Simulation summary

Within r²SCAN+rVV10, AgBi2SbO6 (Pm) is found to have a calculated least direct gap of 2.02 eV.

Within r²SCAN+rVV10, C8H5FeNO2S (P-1, No. 2) is found to have an energy above hull of 341 meV/atom, a cohesive energy of 5.23 eV/atom and a density of 1.82 g/cm³.

TaWV2C4 (P2/m, No. 10) was studied in OFR2, where its energy of formation equals -0.43 eV per atom.

SiO2 (I41/amd, No. 141) was studied in HSE06@PBE, where its calculated smallest direct gap equals 8.937 eV. As measured, SiO2 (P42/mnm) has an optical gap of 8.75 eV (single crystal, 290 K, optical absorption threshold).

A (10-3) slab of CuNi9O10 (P-1, No. 2) (CuNi9O10 termination above CuNi9O10) was studied in r²SCAN+U, where its empty surface states below conduction bottom equals 0.34 eV and its tensile surface stress averaged over directions equals 4.1 N/m.

Rb2ScIO6 (R-3m, No. 166) was studied in r²SCAN shifted to the HSE06 gap, where its refractive index at 589 nm (across c) equals 1.85 and its refractive index at 589 nm (along c) equals 1.91.

Within LDA (VWN), YLuNi2Sb2 (P-4m2, No. 115) (1 + 1 superlattice) (remark: doubtful: the gap is so narrow that the bands may be inverted) is found to have a mean electron mass of 0.70 electron masses.

VWGe2Si2 (P4mm, No. 99) was studied in PBEsol, where its resistivity at 300 K equals 18.2 μΩ cm.

Within HSE06 + spin-orbit coupling, Sc4OsCl4 (C2/c, No. 15) is found to have a undoped carriers of each sign (600 K) of 3.4e+15 per cm³ and a undoped carriers of each sign (900 K) of 3.9e+17 per cm³.

V2C (P-3m1, No. 164) was studied in r2SCAN, where its unscreened plasma energy of free electrons equals 2.75 eV, its least unscreened plasma energy over polarisations equals 2.68 eV, its lowest plasmon equals 12.40 eV, its sunlight absorbed by an opaque piece equals 42 %, its daylight through a 10 nm film equals 15 % and its width of hyperbolic range equals 0.00 eV.

Ca2RuZn3 (R-3m, No. 166) was studied in r2SCAN, where its mean Bader basin volume (Ca) equals 13.8 Å³, its mean Bader basin volume (Ru) equals 25.5 Å³ and its mean Bader basin volume (Zn) equals 19.4 Å³.

EuSn2I6 (R-3m, No. 166) was studied in r²SCAN+rVV10 shifted to the HSE06 gap, where its refractive index at long wavelengths equals 2.23, its electronic permittivity equals 4.99, its refractive index at 589 nm equals 2.35, its birefringence at long wavelengths equals 0.070, its birefringence at 589 nm equals 0.096 and its onset of direct absorption at 1 per μm equals 2.68 eV.

V6FeCo (I4/mmm, No. 139) was studied in r2SCAN, where its resistivity times mean free path along worst axis equals 20.8 ×10⁻¹⁶ Ω m².

Within r²SCAN+rVV10, (BF3)3(OF2)2 (C2, No. 5) is found to have an energy of formation of -2.01 eV per atom.

Within LDA, FeAgNi (I4mm, No. 107) (on the lattice of FeRhNi) is found to have a net moment of 1.03 μB per atom.

A neutral missing palladium atom (V_{Pd}) in CoPdO2 delafossite (Pd-rich) was studied in r²SCAN+U, where its unrelaxed formation energy equals 1.76 eV and its change of net moment equals 0.0 μB.

Within r2SCAN, Sc6PdZn3 (P21/m, No. 11) is found to have a states at the Fermi level of 0.72 per eV per atom.

HgZnS2 (P3m1, No. 156) was studied in r2SCAN, where its lowest optical phonon at the zone centre (negative if imaginary) equals 18.54 cm⁻¹.

Within r2SCAN, Ca2Ni12Si7 (P-6) is found to have an electrons per atom (filled shells, Ni 3d) of 8.9, a band centre from the Fermi level (filled shells, Ni 3d) of -2.35 eV, an electrons per atom (filled shells, Si 3p) of 3.2 and a band centre from the Fermi level (filled shells, Si 3p) of -4.06 eV.

Cs2AgNbS4 (Fddd, No. 70) was studied in r²SCAN + spin-orbit coupling, where its r2SCAN gap with the coupling equals 2.51 eV.

BaVSbO6 (P-31c, No. 163) was studied in r2SCAN, where its mean electron mass equals 1.30 electron masses.

Within r2SCAN, PbBeSi2O6 (C2/c, No. 15) is found to have an electrons per atom (filled shells, O 2p) of 5.1 and a band centre from the valence band top (filled shells, O 2p) of -3.03 eV.

A (100) slab of Y2SiO4(CO3) (P-1, No. 2) (O termination above 2 O) was studied in r2SCAN, where its filled surface states above valence top equals 0.21 eV, its empty surface states below conduction bottom equals 0.13 eV and its tensile surface stress averaged over directions equals 2.0 N/m.

Within r2SCAN, Li2CdSn (Fm-3m, No. 225) is found to have an interband ε2 (3 eV) of 7.7 and an interband ε2 (5 eV) of 3.0.